Computed values

Task: estimate the r²SCAN+rVV10 result for a Zn(0001)/HfO$_2$($\bar{1}$11) (baddeleyite structure) stack.
Answer: interfacial distance 2.25 angstrom

Task: estimate the r²SCAN and r²SCAN+rVV10 result for PuBr3-type neodymium bromide.
Answer: total (electronic + ionic) dielectric constant 8.2

Q: What does DFT-r2SCAN give for FeCo$_3$ intermetallic in P$\bar{1}$?
A: The ρλ figure of merit along the worst transport axis is 7.60 ×10⁻¹⁶ Ω m² and the degree of spin polarization of the current is 61 %.

Task: estimate the DFT-r2SCAN result for Be$_2$GeSiAs$_4$ in I$\bar{4}$.
Answer: piezoelectric stress coefficient e$_{33}$ maximized over crystal orientation 0.18 C/m2, longitudinal d$_{max}$ 1.2 pC/N, max. shear d coefficient 2.2 pC/N, magnitude of the hydrostatic piezoelectric coefficient d$_h$ 0.0 pC/N, maximum longitudinal piezoelectric voltage coefficient 12.0 mV m/N and largest squared thickness coupling factor 0.2 %

Task: estimate the r²SCAN+U+rVV10 result for Fe2SnBr8 in C2/m.
Answer: valence-band separation E$_{v1}$ − E$_{v2}$ within the VBM spin channel 0.71 eV

Q: What does DFT-r2SCAN give for Ba$_6$Si$_2$Sb in Immm?
A: The number of electrons in occupied 5p states per Ba atom is 6.0, the mean energy of the filled barium 5p states measured from the Fermi level is -14.43 eV, the number of electrons in occupied 3p states per Si atom is 4.0, the mean energy of the filled silicon 3p states measured from the Fermi level is -1.50 eV, the number of electrons in occupied 5s states per Sb atom is 1.8 and the mean energy of the filled antimony 5s states measured from the Fermi level is -8.90 eV.

Q: What does vdW-DF give for lead metasilicate in Pm$\bar{3}$m?
A: The bulk modulus K is 178 GPa.
In the lab, PbSiO3 (P2/c) shows a bulk modulus of 52 GPa (synchrotron X-ray diffraction in a diamond anvil cell with helium).

Task: estimate the PET-OMat-S (machine-learned potential) result for Sn$_6$STe$_5$ in P$\bar{3}$m1.
Answer: softest optical mode frequency at q = 0 (negative if unstable) -45.27 cm⁻¹

Q: What does DFT-r2SCAN give for Hf6Tl4B3 in P-3m1?
A: The shear elastic modulus is 63 GPa and the tensile modulus is 156 GPa.

Task: estimate the DFT-r2SCAN result for CuBS$_2$ in I$\bar{4}$2d.
Answer: highest lattice vibrational frequency 703 cm⁻¹, frequency of the highest longitudinal optical (LO) mode at the Γ point 683 cm⁻¹, phonon band centre 340 cm⁻¹, T$_D$ derived from the average phonon frequency 653 K, largest phonon band gap 122 cm⁻¹ and energy of zero-point lattice vibrations 63.3 meV per atom

Q: What does CHGNet 0.3.0 (machine-learned potential) give for MnIn$_2$AlO$_6$ (manganese indium aluminum oxide) in R3?
A: The volume per atom is 11.2 Å^3/atom.

Task: estimate the DFT-r2SCAN result for Sc$_5$Co$_4$Rh intermetallic in P4/mmm.
Answer: shear elastic modulus 67.0 GPa, tensile modulus 167 GPa, Poisson ratio 0.24, calculated density 5.96 g cm⁻³, bulk modulus B 109 GPa and universal anisotropy factor A$_U$ 0.11

Q: What does DFT-r2SCAN give for a nearest-neighbor $\mathrm{N_{O}}$–$\mathrm{Zr_{La}}$ pair in hexagonal lanthana (remark: the host may rearrange around N_O–Zr_La(+5); N_O–Zr_La(+5) may not be converged; N_O(+4) may not be converged)?
A: The binding energy (($\mathrm{N_{O}}$-$\mathrm{Zr_{La}}$) (q = +5) from $\mathrm{N_{O}}$ (q = +4) + $\mathrm{Zr_{La}}$ (q = +1), positive = bound) is 0.39 eV.

Task: estimate the r²SCAN, with a whole hole result for Ta$_6$CN$_2$ in P312 (element: N, hole: whole).
Answer: first inflection point of the N K-edge with a full core hole 398.8 eV, position of the lowest-energy peak in the nitrogen K-edge X-ray absorption spectrum calculated with a full 1s core hole 399.3 eV, cross-section σ at the first nitrogen K-edge NEXAFS peak with a full 1s hole 1.245 Mb and N K-edge XANES main peak position with a full core hole 402.6 eV

Q: What does DFT-HSE06 give for As on C's site next to O on C's site in C in Fd-3m (remark: As_C–O_C(0) has rearranged away from the named sites)?
A: The binding energy (Fermi energy at mid-gap, positive = bound) is 2.32 eV and the binding energy (neutral pair from neutral constituents, positive = bound) is 4.76 eV.

Task: estimate the DFT-r2SCAN result for Ti$_2$NbPt$_3$ intermetallic in Imma.
Answer: main component V$_{zz}$ of the EFG tensor at Nb 0.82 ×10²¹ V/m², absolute value of eQV_zz/h at the niobium nucleus 6.37 MHz and highest Nb NQR frequency 1.06 MHz